First-principles data

Q: What does SCAN give for a neutral Ag vacancy in YAg4Al8 (space group C2/m) (26-atom cell)?
A: The density of states within about 0.4 eV of the Fermi level is 0.298 states/eV per atom.

Task: estimate the r2SCAN+SOC result for free holes in AlGeS (space group R-3m, no. 166) (remark: The undoped crystal's own electrons and holes change the coefficient by 10 μV/K or more up to 10¹⁸ per cm³ at 600 K and up to 10¹⁹ at 900 K, and the second set's often at heavier doping and lower temperature too. Those values hang on the gap, and on giving electrons and holes the same relaxation time. r2SCAN usually makes a gap too narrow. HSE06 gives these bands a gap of 0.78 eV).
Answer: Seebeck coefficient at 600 K (doping 1e+18 per cm³) 333 μV/K, Seebeck coefficient at 600 K (doping 1e+19 per cm³) 291 μV/K and Seebeck coefficient at 600 K (doping 1e+20 per cm³) 132 μV/K

Task: estimate the GGA-PBEsol result for TaAu5 (space group C2/m).
Answer: elastic Debye temperature 188.1 K

Task: estimate the r²SCAN result for Sillén-type BaBiO2Br (space group Cmcm, no. 63).
Answer: electron mass (along c) 0.48 m_e, electron mass (along a) 0.88 m_e and electron mass (along b) 1.9 m_e

Task: estimate the r2SCAN+U result for the (110) Y3CoO6 surface (space group Cmc2_1, no. 36) (O-terminated, with Y beneath, from the bulk band edges).
Answer: surface electron affinity 3.29 eV

Task: estimate the HSE06 result for a P-for-S substitution in stibnite Sb2S3 (space group Pnma, no. 62) (site 4c at 0.38 0.25 0.56).
Answer: transition level above valence band (+3/+1) 0.80 eV, transition level above valence band (+1/-1) 0.93 eV and transition level below conduction band (+1/-1) 0.91 eV

Q: What does r²SCAN give for V4Mo3Sn (space group P4/mmm, no. 123)?
A: The reflectance (450 nm) is 58 %, the reflectance (550 nm) is 57 %, the reflectance (633 nm) is 58 % and the reflectance (650 nm) is 59 %.

Task: estimate the r2SCAN+rVV10 result for beta-KBiP2Se6.
Answer: rms displacement at 298 K (K, a) 0.180 Å, rms displacement at 298 K (K, b) 0.169 Å, rms displacement at 298 K (K, c) 0.171 Å, rms displacement at 298 K (Bi, a) 0.150 Å, rms displacement at 298 K (Bi, b) 0.144 Å and rms displacement at 298 K (Bi, c) 0.168 Å

Task: estimate the HSE06 result for C5H4NBr3 (space group C2/m, no. 12).
Answer: calculated band gap 3.21 eV

Task: estimate the r2SCAN+rVV10 result for a sodium bromide (100) [Fm-3m]/PdP2O6(010) [Pmna] junction.
Answer: shortest distance across 2.31 Å

Q: What does HSE06 give for Fe3Am(BO3)4 (space group C2)?
A: The sizes of the largest moments within atomic spheres (Am) is 5.46 μB and the sizes of the largest moments within atomic spheres (Fe) is 4.06 μB.

Q: What does r²SCAN give for the (110) surface of Cd2BeO3 (space group Cmc21) (ending in O over Cd and, on the other side, ending in CdBeO over O)?
A: The mean surface energy is 1.00 J/m² and the mean tensile surface stress averaged over directions is 0.8 N/m.

Task: estimate the r²SCAN result for MgRh4Zn2Sn (space group P4/mmm, no. 123).
Answer: unscreened plasma energy of free electrons 5.65 eV, least unscreened plasma energy over polarisations 5.59 eV, lowest plasmon 18.05 eV, sunlight absorbed by an opaque piece 42 %, daylight through a 10 nm film 26 % and width of hyperbolic range 0.00 eV

Task: estimate the r2SCAN with HSE06 band edges result for the O self-interstitial in AgPO3 (space group P2_1/c, no. 14) (in the growth that favours it most) (remark: further charges may be stable).
Answer: formation energy with Fermi level in mid gap 1.13 eV

Q: What does r²SCAN give for YCo2Si2 (space group I4/mmm)?
A: The states at the Fermi level is 0.42 per eV per atom.

Task: estimate the HSE06+SOC result for chalcopyrite BeSnAs2 (space group I-42d, no. 122).
Answer: undoped conductivity over relaxation time (a, 600 K) 4.2e-05 ×10¹⁸ per Ω m s, undoped conductivity over relaxation time (a, 900 K) 0.0046 ×10¹⁸ per Ω m s, undoped conductivity over relaxation time (c, 600 K) 1.8e-05 ×10¹⁸ per Ω m s and undoped conductivity over relaxation time (c, 900 K) 0.0022 ×10¹⁸ per Ω m s

Q: What does r²SCAN give for DyCo4B (space group P6/mmm)?
A: The elastic constant (C11) is 262 GPa, the elastic constant (C12) is 118 GPa, the elastic constant (C13) is 111 GPa, the elastic constant (C33) is 322 GPa and the elastic constant (C44) is 76.1 GPa.

Q: What does r2SCAN+rVV10 give for C12H23BrO3 (space group P-1)?
A: The mean Bader basin volume (C) is 7.7 Å³, the mean Bader basin volume (H) is 6.3 Å³, the mean Bader basin volume (O) is 14.9 Å³ and the mean Bader basin volume (Br) is 35.5 Å³.

Task: estimate the r2SCAN+rVV10 result for C4H6Cl4N2Te (space group P-1, no. 2).
Answer: energy of formation -0.25 eV per atom

Q: What does r2SCAN+rVV10 give for CuInZrTe2Se (space group Cmcm, no. 63)?
A: The permittivity at 633 nm (ε1) is 13 and the permittivity at 633 nm (ε2) is 19.

Q: What does r2SCAN with HSE06 band edges give for a F monovacancy in SrTaF7 (space group P2_1/m, no. 11) (site 2e at 0.65 0.25 0.05, in the growth that favours it most) (remark: further charges may be stable)?
A: The formation energy with Fermi level in mid gap is -1.26 eV.

Q: What does r2SCAN+U give for the (31-1) Y2MgMnO6 surface (space group C2/m, no. 12) (terminated by 2 O, with O beneath)?
A: The surface energy is 1.37 J/m².

Q: What does r2SCAN+U give for 12R-Cs2NaCrF6?
A: The electrons per atom (filled shells, Cs 5p) is 5.9, the band centre from the valence band top (filled shells, Cs 5p) is -6.40 eV, the electrons per atom (filled shells, Cr 3d) is 3.9, the band centre from the valence band top (filled shells, Cr 3d) is -1.96 eV, the electrons per atom (filled shells, F 2p) is 5.7 and the band centre from the valence band top (filled shells, F 2p) is -3.28 eV.

Q: What does PBEsol+DMFT give for CrMnRh4Al2 (space group P4/mmm, no. 123)?
A: The largest lasting moment of a d shell in the paramagnet is 3.901 μB and the largest instantaneous moment of a d shell is 4.016 μB.

Experiment gives LiNbO3 (R3c) a band gap of 4.0 eV (trigonal).
Q: What does G0W0@r2SCAN give for rhombohedral LiNbO3 (space group R3c, no. 161) (atoms: as cut)?
A: The calculated band gap by G0W0 is 5.38 eV.

Task: estimate the r²SCAN result for Hf5Al2C3 (space group R-3m, no. 166).
Answer: shear modulus 124 GPa, Young's modulus 293 GPa, Poisson ratio 0.19, density 10.3 g/cm³, hydrostatic bulk modulus 155 GPa and universal anisotropy index 0.03

Q: What does HSE06 give for Ba2H3I (space group P-3m1, no. 164)?
A: The electronic permittivity is 4.11, the refractive index is 2.03, the birefringence is 0.041, the reflectance below the gap is 0.115 and the electronic polarisability is 17.3 Å³ per formula unit.

Q: What does r²SCAN give for NbNiPd (space group Pmmn, no. 59)?
A: The nearest neighbours (Nb–Ni) is 2.48 Å and the nearest neighbours (Nb–Pd) is 2.74 Å.

As measured, MgWO4 (P2/c) has a refractive index of 2.167 (at 1064 nm, greatest principal value, prisms).
Q: What does r2SCAN, of the electrons alone, at long wavelengths give for wolframite-type MgWO4 (space group P2/c)?
A: The birefringence is 0.210 and the refractive index is 2.025.

Task: estimate the r²SCAN result for YCu2InO4 (space group P-3m1, no. 164).
Answer: electron Frohlich coupling 1.12, electron polaron binding 65 meV, electron polaron mass 0.64 m_e, hole Frohlich coupling 3.08 and hole polaron binding 184 meV

Q: What does r²SCAN give for interstitial Sn diffusion in monoclinic ZrO2 (q=+4) (remark: this method missed its lab check)?
A: The migration barrier (along [1 0 1]) is 2.27 eV.

Q: What does r2SCAN+rVV10 give for Pbam PbZrO3(001) on F-43m BeTe(110)?
A: The work of separation is 0.68 J/m², the shortest distance across is 1.51 Å and the interface dipole is -0.92 eV.